First-principles data

Formula & Symmetry & Functional & r2SCAN volume at 300 K including vibrational effects [Å³/atom] & observed \\
\hline
Tm2NiPd3In2 & Pn-3m, #224 & r²SCAN, at 300 K with vibrations & 18.35 & - \\
MoCoB4 & P-6m2, #187 & r²SCAN, at 300 K with vibrations & 8.71 & - \\
NaCaC2N & Cm, #8 & r²SCAN, at 300 K with vibrations & 13.89 & - \\
Fe3PtN & Pm-3m & r²SCAN+rVV10, at 300 K with vibrations & 11.45 & - \\
ScPdAs & P-62m, #189 & r²SCAN, at 300 K with vibrations & 17.38 & - \\
Ca2LaSbO6 & Pc & r²SCAN, at 300 K with vibrations & 13.81 & - \\
3R-LaCuO2 & - & r²SCAN, at 300 K with vibrations & 18.20 & volume = 18.10 Å³/atom (diffraction) \\